Simulation summary

guyanaite (CrO₂H) (space group Pmn2₁, no. 31) | r²SCAN+U+rVV10 | largest atomic moment 2.40 μB | magnetisation 0.00 T | lead of parallel spins over the best other order -5 meV per magnetic atom
Fe2P-type Mn2P (space group P-62m) | r2SCAN (remark: the magnetic order is undecided) | largest atomic moment 3.47 μB | magnetisation 1.29 T | size of the spin polarisation at Fermi level 33 % | lead of parallel spins over the best other order -26 meV per magnetic atom [experiment: ordered moment 0.84 μB (for Mn, the largest, on two thirds of the pyramidal Mn, by neutron diffraction, on a polycrystal)]